Mg3Al2O6 (space group R3m)
functional: PBEsol
lowest optical phonon frequency at Γ (imaginary shown as negative): 80.53 cm-1
orientationally averaged electronic relative permittivity εr,∞: 3.195
directionally averaged lattice thermal conductivity κL at 300 K: 11.06 W/m·K
lattice contribution to the thermal conductivity normal to the c axis at 300 K: 13.15 W/m·K
orientation-averaged phonon thermal conductivity at 300 K for isotopically pure material: 11.28 W/m·K
orientationally averaged refractive index in the long-wavelength limit: 1.787

Co2NiAl (space group P4/mmm)
functional: PBEsol+SOC
net magnetic moment μ: 0.71 μB/atom

CoNiSn4 (space group P4/mmm)
functional: r2SCAN
bulk elastic modulus: 101 GPa

AgInS2 (space group P-4m2)
functional: evGW0@r2SCAN
calculated smallest direct gap: 1.282 eV
experiment: AgInS2 (chalcopyrite, I-42d): band gap = 1.9 eV

AuInGa2 (space group R3m)
functional: r2SCAN
per-atom electron population of the occupied Au(5d) states: 9.5
band center ε_5d − EF of occupied Au states: -5.35 eV
per-atom electron population of the occupied In(5s) states: 1.2
band center ε_5s − EF of occupied In states: -4.78 eV
per-atom electron population of the occupied In(5p) states: 1.6
band center ε_5p − EF of occupied In states: -4.20 eV

TiSi2 (space group P6422)
functional: PBEsol
volume per atom: 13.8 A^3/atom
experiment: TiSi2 (Fddd): volume = 14.14 Å³/atom (diffraction)

ScAgGa (space group P63/mmc)
functional: r2SCAN
unscreened Drude plasma energy: 5.30 eV
smallest principal value of unscreened ħω_p: 4.27 eV
lowest plasmon energy: 12.77 eV
plasmonic figure of merit −ε′/ε″ at 633 nm: 0.39
total solar absorptance of an opaque surface: 43 %
T_vis of a 10 nm film: 37 %

GdBiI6 (space group C2)
functional: r2SCAN+rVV10
ΔHf: -1.05 eV/atom

Sc6Co5Ir (space group Cmmm)
functional: r2SCAN
calculated band-gap energy (incl. SOC): 0.00 eV

LuMnO3 (space group P63cm)
functional: rev-vdW-DF2
spin moment of manganese: 3.03 Bohr magnetons
experiment: ordered moment = 3.7 μB (hexagonal, for Mn, 4.2 K)

InAlB2Sb2P2 (space group Pmm2)
functional: r2SCAN
average nearest-neighbor distance around Sb (CN = 2): 2.376 Å

ZrTi2MoZn2 (space group Cmmm), -1.5% uniaxial strain along [001]
functional: MACE-MPA-0 (machine-learned potential)
volume per atom: 16.7 A^3/atom